Compound & Space group & System & expt. & Functional & Remark & Result \\
\hline
epsilon-bismuth sesquioxide & - & - & - & DFT (r2SCAN) & - & frequency of the most intense IR-active phonon 326 cm^-1; intensity of the strongest IR band 1367 km/mol; total IR intensity 4731 km/mol; frequency of the highest polar LO mode 606 cm^-1 \\
2H-stannic sulfide & P$\bar{3}$m1, no. 164 & shear strain of +2.25% between the [1$\bar{1}$00] and [0001] directions & unstrained SnS2 (P-3m1): highest zone-centre phonon = 339 cm⁻¹ (single crystal, room-temperature far-infrared reflectivity) & PET-MAD-S 1.6+D3(BJ) (machine-learned potential) & without LO-TO splitting & highest Γ-point phonon frequency 353 cm^-1 \\
BaCuO$_{2}$ (barium cuprate) & P4$_{2}$/mmc, no. 131 & - & - & r2SCAN+U & - & density 6.41 g/cm³; E$_{compound}$ − E$_{competing}$ phases 29 meV atom⁻¹ \\
Cd$_{3}$SnS$_{3}$Te & R3m, no. 160 & lattice parameters set to Cd$_{3}$ZnS$_{3}$Te values & - & LC-ωPBE & - & minimum optical phonon frequency ω$_{min}$ at the Γ point (imaginary modes negative) 47.99 cm^-1 \\